Calculated properties

La [Fm-3m] was studied in a learned potential, quasi-harmonic to first order, on a structure that the potential relaxed and DFT didn't, where its MLIP-predicted CLTE at T = 300 K, averaged over the three axes equals 4.3 ×10⁻⁶ K⁻¹, its mean linear thermal expansion coefficient from 300 to 1000 K predicted by a machine-learning potential equals 4.3 ×10⁻⁶ K⁻¹, its Grüneisen γ (300 K, ML potential) equals 0.33, its (∂P/∂T)_V at 300 K from a machine-learned interatomic potential equals 0.37 MPa/K, its axial thermal expansivity along a at T = 300 K using a machine-learned force field equals 4.3 ×10⁻⁶ K⁻¹ and its linear thermal expansion coefficient along the b axis at 300 K from a machine-learned potential equals 4.3 ×10⁻⁶ K⁻¹. Measurements on La (P63/mmc) find a linear thermal expansion coefficient of 5 10⁻⁶/K (293 to 313 K), a Grüneisen parameter of 0.7 and a linear thermal expansion coefficient of 1 10⁻⁶/K (in the basal plane, 293 K).
Within r2SCAN+rVV10, Cu1 F2 O2 Ta1 [Cmcm] is found to have a net magnetization of 0.00 Bohr magnetons per atom.
Bi6 Br1 Ni1 [Cm] was studied in r2SCAN+rVV10, where its volumetric mass density equals 9.18 g/cc, its energy relative to competing phases equals 38 meV/atom, its E$_{coh}$ per atom equals 2.81 eV atom⁻¹ and its N(E$_{F}$) equals 0.29 per eV per atom.
Within DFT (r2SCAN), rhombohedral YOF [R-3m] is found to have a volumetric mass density of 5.23 g/cc, an energy relative to competing phases of -28 meV/atom and an E$_{coh}$ per atom of 6.82 eV atom⁻¹. In experiments on it, the density is 5.23 g/cm³ (rhombohedral, powder, X-ray density, X-ray diffraction).
Within PET-OMat-S+D3(BJ) (machine-learned potential), Mg3PbSe4 [P-43m] is found to have a K$_{0}$ of 42 GPa.
Within GW (G₀W₀@PBE), wurtzite LiBr (-4.5% uniaxial strain along [1-100], other dimensions held) is found to have a calculated energy band gap of 7.43 eV. In experiments on unstrained LiBr (Fm-3m), the band gap is 7.9 eV.
Cl7 Fe2 Mn1 [P-1] was studied in r2SCAN+rVV10, where its calculated direct gap E$_{g}$^dir equals 0.39 eV.
A (10-10)-oriented surface of L11 NiCu [R-3m] (3.5 Å film) was studied in DFT (PBEsol) (remark: doubtful: it includes the strain energy of another functional's geometry), where its surface energy per unit area equals 2.74 J/m^2.
Within DFT (LDA), Bi2 S3 [R-3m] is found to have a calculated energy band gap of 0.58 eV. In experiments on Bi2 S3 (orthorhombic, Pnma), the band gap is 1.3 eV.
Within hybrid DFT (HSE06), Cu1 I1 Te1 [P2$_{1}$/c] is found to have a calculated energy band gap of 0.77 eV. When Cu1 I1 Te1 (I41/amd) is measured, the optical gap is 1.4 eV (single crystal, 298 K, spectral reflectance).
RbCd2Sb2 [P-3m1] was studied in r2SCAN+rVV10, where its volumetric mass density equals 5.50 g/cc, its energy relative to competing phases equals 66 meV/atom, its E$_{coh}$ per atom equals 2.10 eV atom⁻¹ and its N(E$_{F}$) equals 0.51 per eV per atom.
Zn2GaSbO6 [R3] was studied in DFT (r2SCAN), where its volumetric mass density equals 6.51 g/cc, its energy relative to competing phases equals 23 meV/atom and its E$_{coh}$ per atom equals 4.27 eV atom⁻¹.
Co1 H6 Hf1 [C2/c] was studied in DFT (r2SCAN), where its volumetric mass density equals 7.79 g/cc, its energy relative to competing phases equals 104 meV/atom, its E$_{coh}$ per atom equals 3.28 eV atom⁻¹ and its N(E$_{F}$) equals 0.12 per eV per atom.
Ge1 Ir1 [P2$_{1}$3] was studied in DFT (r2SCAN), where its volumetric mass density equals 13.73 g/cc, its energy relative to competing phases equals 163 meV/atom, its E$_{coh}$ per atom equals 5.67 eV atom⁻¹ and its N(E$_{F}$) equals 0.12 per eV per atom.
Within DFT (r2SCAN), Ta2Os [I4/mmm] is found to have a net magnetization of 0.00 Bohr magnetons per atom.
Within GFN1-xTB (tight binding), willemite-II Si$_{3}$N$_{4}$ (-1% uniaxial strain along [111]) is found to have a lowest q = 0 optical phonon frequency ν$_{opt}$ (minus sign if imaginary) of 233.4 cm^-1.
Within DFT (PBEsol), Li4 Mo1 O5 [P-1] (compare: structure) is found to have a GGA-PBEsol bandgap E$_{g}$ of 2.79 eV.
Cr3Si-type Nb$_{3}$Sb was studied in DFT (PBEsol), where its dimensionless electron–phonon coupling λ$_{el}$-ph equals 0.316 and its electron mean free path λ (300 K) equals 5.940 nm. Experiment gives it an electron–phonon coupling constant of 0.3 (A-15, average over Fermi surface, heat capacity).
Al2 As1 N1 [P-4m2] was studied in DFT (PBEsol), where its calculated energy band gap equals 0.00 eV.
Cu1 Hg1 I6 In1 [C2] was studied in r2SCAN+rVV10, where its ΔE$_{f}$ equals -0.39 eV atom⁻¹.
Cr1 F6 K2 [I4/mmm] was studied in r2SCAN+rVV10 (remark: the magnetic order is undecided), where its net magnetization equals 0.00 Bohr magnetons per atom.
Within PET-MAD-S 1.6 (machine-learned potential), Al1 C1 N1 Ti1 [P3m1] is found to have a ΔE$_{f}$ of -1.00 eV atom⁻¹.
Within DFT (LDA), VSe2 [P-3m1] (remark: not the ground state; without LO-TO splitting) is found to have an ω$_{max}$(Γ) of 358 cm^-1.
Within r2SCAN+D4, gamma-GaSe is found to have a net magnetization of 0.00 Bohr magnetons per atom.